According to HISS, Mn incorporated on the Ru sublattice in Ba2LaRuO6 (space group P-1, no. 2) (1 out of 4) (remark: not the ground state) has a calculated largest energy gap near the Fermi level of 0.917 eV, a calculated energy separation between the highest filled and lowest empty states of 0.832 eV, a total spin moment ms of the cell of 11 Bohr magnetons and a max. atomic spin moment ms of 2.878 Bohr magnetons.
At the M11-L level, YGe2TaO8 (space group I-4m2, no. 119) shows a calculated largest energy gap near the Fermi level of 3.803 eV and a calculated energy separation between the highest filled and lowest empty states of 3.803 eV.
According to HSE06 hybrid DFT, tetragonal zircon BiVO4 (space group I41/amd) has a calculated largest energy gap near the Fermi level of 3.871 eV and a calculated energy separation between the highest filled and lowest empty states of 3.871 eV.
As measured, undoped Cu2SiS3 (Cc) has a band gap of 2.56 eV (powder). At the DD-r²SCANH level, Pd incorporated on the Cu sublattice in Cu2SiS3 (space group Cmc21, no. 36) (1 out of 12) shows a calculated largest energy gap near the Fermi level of 1.303 eV, a calculated energy separation between the highest filled and lowest empty states of 1.303 eV, a total spin moment ms of the cell of 1 Bohr magnetons and a max. atomic spin moment ms of 0.529 Bohr magnetons.
Experiment gives MgSiN2 (Pna21) a band gap of 5.6 eV (wurtzite-type superstructure, orthorhombic, powder, X-ray absorption and emission spectroscopy). At the mBJ level, β-NaFeO2-type MgSiN2 shows a calculated largest energy gap near the Fermi level of 5.547 eV and a calculated energy separation between the highest filled and lowest empty states of 5.547 eV.
At the HSE06@PBE level, InGaAl2N4 (space group I-4, no. 82) shows a calculated largest energy gap near the Fermi level of 3.301 eV and a calculated energy separation between the highest filled and lowest empty states of 3.301 eV.
According to DD-r²SCANH, Rb substituting for Cs in Cs2ThBrI5 (space group I4mm) (1 in 8) has a calculated largest energy gap near the Fermi level of 5.101 eV and a calculated energy separation between the highest filled and lowest empty states of 5.101 eV.
According to DSH, a neutral Ca monovacancy in Ca2NI (space group P63/mmc, no. 194) (32-atom supercell) has a calculated largest energy gap near the Fermi level of 1.291 eV, a calculated energy separation between the highest filled and lowest empty states of 0.274 eV, a total spin moment ms of the cell of 2 Bohr magnetons and a max. atomic spin moment ms of 0.659 Bohr magnetons.
According to GW (G0W0@r²SCAN), Sb incorporated on the P sublattice (site 2 of 4) in Ga3Al4P4As3 (space group R3m, no. 160) (1 out of 12) has a calculated largest energy gap near the Fermi level of 1.904 eV and a calculated energy separation between the highest filled and lowest empty states of 1.904 eV.
According to r2SCAN meta-GGA, Sb incorporated on the Se sublattice in MgBeSe2 (space group I-42d, no. 122) (1 out of 16) has a calculated largest energy gap near the Fermi level of 1.566 eV and a calculated energy separation between the highest filled and lowest empty states of 0.400 eV.
At the DD-r²SCANH level, RbTlS (space group C2/m, no. 12) shows a calculated largest energy gap near the Fermi level of 2.850 eV and a calculated energy separation between the highest filled and lowest empty states of 2.850 eV.
At the BEEF-vdW level, Sr2ZnO3 (space group C2/c, no. 15) shows a calculated largest energy gap near the Fermi level of 2.819 eV and a calculated energy separation between the highest filled and lowest empty states of 2.819 eV.
According to r²SCAN+rVV10, a neutral O self-interstitial in Pb2AlTaO6 (space group Fm-3m, no. 225) (30-atom supercell) has a calculated largest energy gap near the Fermi level of 2.954 eV and a calculated energy separation between the highest filled and lowest empty states of 2.954 eV.
Experiment gives undoped GeTe (R3m) an optical gap of 0.8 eV (crystalline, approximate absorption edge, probably Burstein-shifted above the true gap). At the DD-r²SCANH level, Mg incorporated on the Ge sublattice in alpha-GeTe (1 out of 16) shows a calculated largest energy gap near the Fermi level of 0.793 eV and a calculated energy separation between the highest filled and lowest empty states of 0.793 eV.
At the DFT (PBEsol) level, Cd2Zn4S3Se3 (space group Pmm2, no. 25) shows a calculated largest energy gap near the Fermi level of 1.035 eV and a calculated energy separation between the highest filled and lowest empty states of 1.035 eV.
According to DFT (PBEsol), O incorporated on the F sublattice in LiF2H (space group R-3m, no. 166) (1 out of 16) has a calculated largest energy gap near the Fermi level of 6.586 eV and a calculated energy separation between the highest filled and lowest empty states of 0.000 eV.
At the sX-LDA level, Te incorporated on the I sublattice (6-fold site) in AgHgSI (space group Pmma, no. 51) (1 out of 8) shows a calculated largest energy gap near the Fermi level of 1.234 eV, a calculated energy separation between the highest filled and lowest empty states of 0.189 eV, a total spin moment ms of the cell of 1 Bohr magnetons and a max. atomic spin moment ms of 0.512 Bohr magnetons.
When ZrO2 (P42/nmc) is measured, the band gap is 5.8 eV (tetragonal). At the HISS level, t-ZrO2 shows a calculated largest energy gap near the Fermi level of 6.650 eV and a calculated energy separation between the highest filled and lowest empty states of 6.650 eV.
In experiments on undoped Bi2Se3 (tetradymite, R-3m), the band gap is 0.27 eV (298 K). According to B3PW91, a neutral Se monovacancy (4-fold site) in Bi2Se3 (space group P-1, no. 2) (30-atom supercell) has a calculated largest energy gap near the Fermi level of 1.496 eV and a calculated energy separation between the highest filled and lowest empty states of 1.496 eV.
At the r²SCAN0 level, neutral antisite Zn on the Hg sublattice (site 3 of 3) in HgZnS2 (space group Pm, no. 6) (24-atom supercell) shows a calculated largest energy gap near the Fermi level of 2.511 eV and a calculated energy separation between the highest filled and lowest empty states of 2.511 eV.
Experimentally, undoped Mg2PN3 (Cmc21) has a band gap of 5.3 eV (powder, N K-edge X-ray emission and absorption spectroscopy). According to HISS, In substituting for P in Mg2PN3 (space group Cmc21) (1 in 8) has a calculated largest energy gap near the Fermi level of 3.013 eV, a calculated energy separation between the highest filled and lowest empty states of 1.773 eV, a total spin moment ms of the cell of 2 Bohr magnetons and a max. atomic spin moment ms of 0.653 Bohr magnetons.
According to AK13, Pb3Cd3S5Se (space group P1, no. 1) has a calculated largest energy gap near the Fermi level of 1.579 eV and a calculated energy separation between the highest filled and lowest empty states of 1.579 eV.
At the HSE06 hybrid DFT level, Na2MgSnSe4 (space group I-4, no. 82) (remark: doubtful: it relaxed to a cell whose proportions differ from the given one's by over 8%) shows a calculated largest energy gap near the Fermi level of 2.766 eV and a calculated energy separation between the highest filled and lowest empty states of 2.766 eV.
According to HSE06 hybrid DFT, Fe incorporated on the Pd sublattice in PbPdF4 (space group I4/mcm, no. 140) (1 out of 4) (remark: doubtful) has a calculated largest energy gap near the Fermi level of 1.935 eV.
According to r2SCAN meta-GGA, Zn substituting for Mg in Li2MgBr4 (space group Cmmm) (1 in 8) has a calculated largest energy gap near the Fermi level of 4.649 eV and a calculated energy separation between the highest filled and lowest empty states of 4.649 eV.
According to SCAN, Ga5P4Sb (space group I-4, no. 82) has a calculated largest energy gap near the Fermi level of 1.557 eV and a calculated energy separation between the highest filled and lowest empty states of 1.557 eV.
According to DFT (PBEsol), S substituting for O (6-fold site) in CsNaTiO3 (space group Cmcm) (1 in 18) (remark: doubtful: it relaxed to a cell whose proportions differ from the given one's by over 8%) has a calculated largest energy gap near the Fermi level of 2.967 eV and a calculated energy separation between the highest filled and lowest empty states of 2.967 eV.
When undoped TiO2 (anatase, I41/amd) is measured, the band gap is 3.2 eV. At the HSE06 hybrid DFT level, Ge incorporated on the O sublattice in anatase TiO2 (1 out of 20) shows a calculated largest energy gap near the Fermi level of 2.217 eV and a calculated energy separation between the highest filled and lowest empty states of 1.235 eV.
According to B3LYP, S incorporated on the Te sublattice (3-fold site) in Sb4Te3 (space group R-3m, no. 166) (doped with 16.7% sulfur) has a calculated largest energy gap near the Fermi level of 0.496 eV and a calculated energy separation between the highest filled and lowest empty states of 0.496 eV.
Measurements on undoped BeO (P63mc) find a band gap of 10.6 eV. According to r2SCAN meta-GGA, As incorporated on the Be sublattice in beta-BeO (1 out of 16) (remark: doubtful) has a calculated largest energy gap near the Fermi level of 1.655 eV.
In the lab, undoped CuGeO3 (Pmma) shows an optical gap of 3.5 eV (roughly, at an unstated temperature, from the absorption edge). At the HSE06+D3(BJ) level, F incorporated on the O sublattice (3-fold site) in orthorhombic CuGeO3 (1 out of 18) (remark: not the ground state) shows a calculated largest energy gap near the Fermi level of 1.621 eV, a calculated energy separation between the highest filled and lowest empty states of 0.217 eV, a total spin moment ms of the cell of 5 Bohr magnetons and a max. atomic spin moment ms of 0.773 Bohr magnetons.
According to r2SCAN meta-GGA, S incorporated on the O sublattice (3-fold site) in Mg3ZnSi2O8 (space group R-3m, no. 166) (1 out of 16) has a calculated largest energy gap near the Fermi level of 2.775 eV and a calculated energy separation between the highest filled and lowest empty states of 2.775 eV.